With r2SCAN + SOC, we obtain for Ga1 Te3 Y1 (Ama2, no. 40) (remark: The undoped crystal's own electrons and holes change the coefficient by 10 μV/K or more up to 10¹⁸ per cm³ at 600 K and up to 10¹⁹ at 900 K, and the second set's often at heavier doping and lower temperature too. Those values hang on the gap, and on giving electrons and holes the same relaxation time. r2SCAN usually makes a gap too narrow. HSE06 gives these bands a gap of 0.84 eV) a undoped conductivity over relaxation time (a, 300 K) of 0.00012 ×10¹⁸ per Ω m s, a undoped conductivity over relaxation time (a, 600 K) of 0.045 ×10¹⁸ per Ω m s, a undoped conductivity over relaxation time (a, 900 K) of 0.40 ×10¹⁸ per Ω m s, a undoped conductivity over relaxation time (b, 300 K) of 2.7e-05 ×10¹⁸ per Ω m s, a undoped conductivity over relaxation time (b, 600 K) of 0.0085 ×10¹⁸ per Ω m s and a undoped conductivity over relaxation time (b, 900 K) of 0.066 ×10¹⁸ per Ω m s.
With GFN1-xTB (tight binding), we obtain for BC8 Si (uniaxially strained by +1.2% along [111]) a volume of 20.3 Å³ per atom. As measured, unstrained Si (Ia-3) has a volume of 18.26 Å³/atom (diffraction).
With DFT-HSE06, we obtain for F9 Hg2 Rb3 (P3̄m1, no. 164) a theoretical least direct gap of 0.47 eV and a theoretical band gap with spin-orbit coupling of 0.47 eV.
With r2SCAN+rVV10, we obtain for ordered Cd₀.₅Zn₀.₅HfN₂ (R3m, no. 160) an energy of formation of -1.04 eV per atom.
With DFT-r2SCAN, we obtain for Bi1 In14 Sn1 (P4/mmm, no. 123) a nearest neighbours (In–In) of 3.23 Å, a nearest neighbours (In–Bi) of 3.25 Å and a nearest neighbours (In–Sn) of 3.25 Å.
With DFT-r2SCAN, we obtain for Ca1 O5 Sn2 (P1̄, no. 2) (600 K) a frequency below which heat is carried (50%) of 62 cm-1 and a frequency below which heat is carried (90%) of 310 cm-1.
With DFT-r2SCAN, we obtain for Cr5Rh6Zn (Immm) a nearest neighbours (Rh–Zn) of 2.61 Å and a nearest neighbours (Cr–Rh) of 2.62 Å.
Calculations on Ga4 Hg1 Sb4 Te1 (R3m, no. 160) with r2SCAN+rVV10 yield a mean phonon frequency (Hg) of 63 cm-1, a mean phonon frequency (Ga) of 163 cm-1, a mean phonon frequency (Sb) of 128 cm-1 and a mean phonon frequency (Te) of 113 cm-1.
Calculations on N4 Pa3 Se1 (P4/mmm, no. 123) with DFT-r2SCAN yield a reflectance (450 nm) of 40 %, a reflectance (550 nm) of 34 %, a reflectance (633 nm) of 31 % and a reflectance (650 nm) of 30 %.
With HSE06 + SOC, we obtain for Al3 B2 Ru4 (P4/mmm, no. 123) a undoped Seebeck coefficient (a, 300 K) of -2 μV/K, a undoped Seebeck coefficient (a, 600 K) of 0 μV/K, a undoped Seebeck coefficient (a, 900 K) of 4 μV/K, a undoped Seebeck coefficient (c, 300 K) of -1 μV/K, a undoped Seebeck coefficient (c, 600 K) of -1 μV/K and a undoped Seebeck coefficient (c, 900 K) of 0 μV/K.
Calculations on C8H18Cl3FeN2O6 (C2) with r2SCAN+U+rVV10 yield a net moment of 0.13 μB per atom.
Calculations on amorphous Sn42Zn27Al25Ga6 oxide with DFT-r2SCAN (remark: a learned potential made the glass) yield a static dielectric constant of 12.693.